Simulation summary

Calculations on hexagonal HfB2 (evaluated at temperature T = 600 K) with DFT (r2SCAN) (remark: metallic, and in good metals electrons carry most of the heat; by r2SCAN, their part is 140 W/(m K) at 300 K; the lattice part leaves out scattering by electrons, so may be too high) yield a lattice thermal conductivity (a) of 41 W/(m K), a lattice thermal conductivity (b) of 41 W/(m K) and a lattice thermal conductivity (c) of 36 W/(m K).

In experiments on HgSe (F-43m), the bulk modulus is 50 GPa. Calculations on mercury selenide (HgSe) (Pnma, no. 62) with r2SCAN+rVV10 yield a gap slope with pressure of 32.1 meV/GPa, a calculated gap slope with log volume of -0.75 eV, a calculated least direct gap slope with log volume of -0.75 eV and a hydrostatic bulk modulus of 23.2 GPa.

Calculations on hexagonal zirconium(0001) on a cubic boron nitride (111)B substrate, fit 2 with r2SCAN+rVV10 with HSE06 band edges (remark: this method failed a lab check: a barrier's change between two metals on one substrate) yield an electron barrier of 3.33 eV and a hole barrier of 2.46 eV.

Calculations on the Co-Pt compound CoPt (Pmma, no. 51) with EAM (force field) (remark: not the ground state) yield a bulk modulus of 225 GPa.

With DFT (r2SCAN), we obtain for the Y-Co-Ni-Sn compound Y2CoNiSn4 (Pm, no. 6) a states at the Fermi level per eV per atom of its element (Y 4d) of 0.29, a states at the Fermi level per eV per atom of its element (Co 3d) of 0.57, a states at the Fermi level per eV per atom of its element (Ni 3d) of 0.26, a states at the Fermi level per eV per atom of its element (Sn 5s) of 0.018 and a states at the Fermi level per eV per atom of its element (Sn 5p) of 0.16.

With DFT (r2SCAN), we obtain for the Sc-Ta-Ir compound ScTaIr6 (P4/mmm, no. 123) a volume of 14.9 Å³ per atom.

With r2SCAN+U and HSE06, we obtain for distorted infinite-layer FeCaO2 (remark: signs depend on the cell's orientation) a piezoelectric strain coefficient (d14) of 20.3 pC/N and a piezoelectric strain coefficient (d36) of 7.5 pC/N.

With HSE06+D3, we obtain for ordered Hg0.5Cd0.5Te (Pnma, no. 62) a formation energy of -0.30 eV per atom.